DFT results

## tetragonal Bi2Ti4N in No. 139
r2SCAN results
largest spin moment within a sphere: 0.72 μB
best other order less best altermagnet: -6.0 meV per magnetic atom

## Rb3La2DySe6 in C2/m
r2SCAN+rVV10 results
remark: 4f levels left out
energy above hull: 6 meV/atom
density: 5.00 g/cm³

## SeI2 in P42/mnm
optB86b-vdW results
formation energy: 0.11 eV per atom

## rhombohedral VTi3C2N2 in No. 166
PET-OMat-S (machine-learned potential) results
bulk modulus: 258 GPa

## monoclinic Ga2Zn2Ag3 in No. 12
r2SCAN results
shear modulus: 22.0 GPa
Young's modulus: 60.9 GPa
Poisson ratio: 0.39
density: 8.66 g/cm³
hydrostatic bulk modulus: 86.0 GPa
universal anisotropy index: 2.0

## CaIn2P2 in R-3m, electrons
r2SCAN + SOC results
remark: The undoped crystal's own electrons and holes change the coefficient by 10 μV/K or more up to 10¹⁸ per cm³ at 900 K, and the second set's often at heavier doping and lower temperature too. Those values hang on the gap, and on giving electrons and holes the same relaxation time. r2SCAN usually makes a gap too narrow. HSE06 gives these bands a gap of 1.12 eV
highest power factor over relaxation time (with a coefficient of at least 100 microvolt per K, 300 K): 6.6 ×10¹⁰ W/(m K² s)

## hexagonal Cu2BiTe2 in No. 194
r2SCAN+rVV10 results
states at the Fermi level: 0.32 per eV per atom

## rhombohedral Ge7Si3 in No. 160, +1.6% biaxial strain in the (11-20) plane
MACE-MPA-0 (machine-learned potential) results
remark: without LO-TO splitting
highest zone-center phonon: 368 cm⁻¹

## Zn2SiO4-I
an independent-particle absorption spectrum (r2SCAN, shifted to HSE06's gap) results
calculated height of the onset of absorption above the band gap: 0.35 eV
birefringence at 589 nm: 0.020
refractive index at 589 nm: 1.69
expt.: size of the birefringence 0.03 (willemite, at 589 nm), refractive index 1.691 (willemite, at 589 nm)

## amorphous zirconium-oxygen (33.3 at.% Zr and 66.7 at.% O), B interstitial (B_i), mean over sites
HSE06 results
remark: this method failed its lab check; a learned potential made the glass; only 1 of 6 sites gave a value
effective correlation energy U (charge +2): -0.26 eV

## tetragonal Mn8Nb3Zr in No. 115, double counting: fixed, bands: r2scan, kelvin: 600
r2SCAN+DMFT at 600 K with a fixed double counting results
magnetic ions' share of the states at the poorer edge of the gap by DMFT, taken as 0 if there is no gap or a wide band sets it: 0.00 %

## tetragonal MoCdTeO6 in No. 113
r2SCANh results
volume: 14.1 Å³ per atom
expt.: volume 14.07 Å³/atom (293 K, diffraction)

## P63/mmc Zr(0001) on P-3m1 Ge2As2Te5(0001)
r2SCAN+rVV10 with HSE06 band edges results
remark: this method failed a lab check: a barrier's change between two metals on one substrate
electron barrier: -0.06 eV
hole barrier: 0.51 eV

## tetragonal Rh2CoFe in No. 119
r2SCAN results
magnetisation: 1.53 T
spin polarisation at Fermi level: -36 %

## triclinic RuRb3F6 in No. 2
r2SCAN results
electron density of states mass: 9.0 m_e
effective density of conduction states at 300 K: 6.8e+20 per cm³
distance to the next conduction band of its spin: 1.68 eV
distance to the conduction bottom of the other spin: 1.54 eV
hole density of states mass: 25 m_e
effective density of valence states at 300 K: 3.2e+21 per cm³

## Cs3ZnF6 in C2/m
r2SCAN results
site moments (Zn): 0.26 μB

## orthorhombic GaNaGeTe3 in No. 63
r2SCAN+rVV10 results
colour CIELAB (L*): 73
colour CIELAB (a*): -2
colour CIELAB (b*): 2
colour CIELAB (C*): 3

## C8H8Br2O6 in P21/c
r2SCAN+rVV10 shifted to the HSE06 gap results
refractive index at long wavelengths: 1.80
electronic permittivity: 3.24
refractive index at 589 nm: 1.85
birefringence at long wavelengths: 0.343
birefringence at 589 nm: 0.394
Abbe number: 18

## tetragonal W2Ta in No. 139
r2SCAN results
interband ε2 (0.5 eV): 30
interband ε2 (0.75 eV): 41
interband ε2 (1 eV): 39
interband ε2 (1.25 eV): 32
interband ε2 (1.5 eV): 28
interband ε2 (2 eV): 22

## triclinic AlBr2I in No. 2, at 2 GPa
rVV10 results
lowest optical phonon at the zone centre (negative if imaginary): 43.35 cm⁻¹

## 2H-MoSe2, As incorporated on the Se sublattice (AsSe), in the growth that favours it most
r2SCAN+rVV10 with HSE06 band edges results
remark: The perfect crystal gains by a distortion that a defect or a carrier set off in another calculation, so it is probably unstable at 0 K, and these numbers are for the undistorted form
formation energy with Fermi level in mid gap: 0.38 eV

## CaCoC2 in Cc
r2SCAN results
magnetisation: 0.23 T
spin polarisation at Fermi level: -98 %

## monoclinic Al2Si2O7 in No. 15
derived from diffusion Monte Carlo on cohesion (with LDA's fixed nodes) and from the RPA on formation and cohesion (on r2SCAN's orbitals) results
shortfall of the RPA's cohesive energy: 0.32 eV per atom

## monoclinic TiMgLa2O6 in No. 14
HSE06 results
calculated band gap: 4.94 eV

## monoclinic LiSbO2 in No. 14
r2SCAN+rVV10 results
gap slope with pressure: -100 meV/GPa
calculated gap slope with log volume: 2.41 eV
hydrostatic bulk modulus: 24.0 GPa

## tetragonal ZnMgSr2 in No. 123, (110) surface, 13.7 Å film
PBEsol results
surface energy: 0.56 J/m²

## rock-salt AgBr, on the r2SCAN structure
an optimally tuned hybrid with spin-orbit coupling results
calculated least direct gap: 4.43 eV
expt.: AgBr (phase not stated): smallest direct gap 4.44 eV (4.2 K, exciton peak plus binding energy, optical absorption)

## tetragonal Au3PdBa2Ge4 in No. 115
r2SCAN results
permittivity at 633 nm (ε1): -3.3
permittivity at 633 nm (ε2): 13

## monoclinic V2MnO6
Boltzmann equation in r2SCAN+U results
remark: without scattering by spins
ratio of the best direction's lattice thermal conductivity to the worst's at 300 K by the Boltzmann equation in r2SCAN+U: 2.53
lattice thermal conductivity in its worst direction at 300 K by the Boltzmann equation in r2SCAN+U: 2.50 W/(m K)
mean lattice thermal conductivity in r2SCAN+U at 300 K: 4.10 W/(m K)

## tetragonal SnZn4Se5 in No. 139, on the lattice of Cd4SnSe5
r2SCAN results
lowest optical phonon at the zone centre (negative if imaginary): -118.0 cm⁻¹

## LiZrPd in P4/nmm
r2SCAN results
electrons per atom (filled shells, Zr 4d): 3.0
band centre from the Fermi level (filled shells, Zr 4d): -1.71 eV
electrons per atom (filled shells, Pd 4d): 9.4
band centre from the Fermi level (filled shells, Pd 4d): -3.27 eV

## monoclinic Cd2PbSe3 in No. 11
PBEsol results
remark: doubtful: the gap is so narrow that the bands may be inverted
hole mass (harmonic mean over directions): 0.400 m_e